cubic CoO (Fm-3m): calculated and measured properties

TO phonon. Experiment gives 349 cm⁻¹ (infrared) and 347 cm⁻¹ (rock-salt, neutron scattering). Calculations give 368 cm⁻¹ with r²SCAN0, 293 cm⁻¹ with RPBE, 281 cm⁻¹ with PET-OMat, harmonic, on a structure that the potential relaxed and DFT didn't, 367 cm⁻¹ with HSEsol, 345 cm⁻¹ with HSE06, 315 cm⁻¹ with B3LYP, 358 cm⁻¹ with r²SCANh, 298 cm⁻¹ with BEEF-vdW and 345 cm⁻¹ with PBE0.

Highest zone-center phonon (calculated without LO-TO splitting). Experiment gives 335.2 cm⁻¹ (295 K, infrared reflectivity) and 336 cm⁻¹ (at room temperature, by infrared reflectivity, on a single crystal). Calculations give 332 cm⁻¹ with PBE+U, 367 cm⁻¹ with HSEsol, 376 cm⁻¹ with LDA, 345 cm⁻¹ with PBE0, 372 cm⁻¹ with GGA-PBEsol, 372 cm⁻¹ with rev-vdW-DF2, 298 cm⁻¹ with BEEF-vdW, 377 cm⁻¹ with optB86b-vdW, 368 cm⁻¹ with r²SCAN0, 315 cm⁻¹ with B3LYP, 374 cm⁻¹ with vdW-DF3-opt2, 340 cm⁻¹ with revPBE, 353 cm⁻¹ with GGA-PBE and 345 cm⁻¹ with HSE06.

Volume. Experiment gives 9.68 Å³/atom (diffraction). Calculations give 9.6 Å³/atom with HSE06, 9.44 Å³/atom with rVV10, 8.97 Å³/atom with vdW-DF3-opt2, 9.58 Å³/atom with r²SCAN+U+rVV10, 9.9 Å³/atom with B3LYP, 9.4 Å³/atom with r²SCAN+D4, 9.46 Å³/atom with r²SCAN, 9.48 Å³/atom with MS2, 8.36 Å³/atom with LDA, 9.8 Å³/atom with r²SCAN+U, at 300 K with vibrations, 9.22 Å³/atom with GGA-PBE, 8.75 Å³/atom with GGA-PBEsol, 8.84 Å³/atom with vdW-DF-cx and 9.6 Å³/atom with PBE0.

Longitudinal speed of sound. In the lab it is 6.56 km/s (293 K), 6.595 km/s (rock salt, single crystal, 303 K, Hill average from single-crystal constants, ultrasonic pulse), 6.612 km/s (rock salt, single crystal, 300 K, Hill average from single-crystal constants, resonance) and 6.541 km/s (rock salt, single crystal, 295 K, Hill average from single-crystal constants, ultrasonic pulse). Calculations give 6.348 km/s with PET-OMat-S (machine-learned potential).

LO phonon. Experiment gives 546 cm⁻¹. Calculations give 580 cm⁻¹ with r²SCAN+U, with HSE06's ε∞, 574 cm⁻¹ with HSE06, 530 cm⁻¹ with PBEsol+U, on the crystal relaxed again in that, with a U of 3.32 eV on Co, 576 cm⁻¹ with PBE0, 530 cm⁻¹ with PBEsol+U, on the crystal relaxed again in that, 549 cm⁻¹ with B3LYP and 584 cm⁻¹ with HSEsol.

Formation energy. In the lab it is -57.5 kcal/mol, or -1.25 eV/atom (formation enthalpy, 291 K) and -58 kcal/mol, or -1.26 eV/atom (formation enthalpy, 298 K). Calculations give -0.652 eV/atom with GGA-PBEsol, -1.073 eV/atom with r²SCAN, -0.92 eV/atom with vdW-DF2, -1.024 eV/atom with PET-OMATPES (a learned potential that was trained on r²SCAN), at its own relaxed structure and not DFT's, -1.177 eV/atom with PBE+U, -0.497 eV/atom with revPBE, -1.457 eV/atom with HSE06, -0.609 eV/atom with GGA-PBE, -1.446 eV/atom with HSEsol, -0.802 eV/atom with LDA, -0.832 eV/atom with optB88-vdW, -1.23 eV/atom with r²SCAN+U, -1.38 eV/atom with r²SCANh and -1.473 eV/atom with PBE0.

Bulk modulus. Experiment gives 190.5 GPa (298 K) and 183.9 GPa (single crystal, 303 K, single-crystal elastic constants). Calculations give 199 GPa with r²SCAN, 162.2 GPa with PET-OMat-S (machine-learned potential) and 194 GPa with r²SCAN+U.

Electronic dielectric constant. Experiment gives 5 (rocksalt, paramagnetic, single crystal, 300 K, infrared reflectivity fit up to 2000 cm-1), 5.3 (experimental column of Table I), 5.4 (295 K) and 4.98 (295 K, infrared reflectivity). Calculations give 6.2 with PBE+U, 4.92 with HSE06, 5.4 with r²SCAN+U with independent particles and G0W0's gap, on the r²SCAN+U structure, 5.22 with B3LYP, 4.63 with r²SCAN+U with independent particles and HSE06's gap, on the r²SCAN+U structure, 5.14 with r²SCAN+U with independent particles and r²SCAN+U's gap, on the r²SCAN+U structure, 5.09 with HSEsol and 4.87 with PBE0.

Heat capacity at 300 K. In the lab it is 55.23 J/(mol K) (heat capacity, 298 K), 55.2 J/(mol K) (heat capacity, 298.15 K) and 55.27 J/(mol K) (heat capacity, 298 K). Calculations give 42.6 J/(K mol CoO) with a learned potential, quasi-harmonic to first order, at constant pressure, on a structure that the potential relaxed and DFT didn't.

Cohesive energy. Measurements give 911.8 kJ/mol, or 4.725 eV per atom (298.15 K, atomisation enthalpy at 298 K) and 937 kJ/mol, or 4.86 eV per atom (heats of formation). Calculations give 4.86 eV/atom with r²SCAN and 5.03 eV/atom with r²SCAN+rVV10.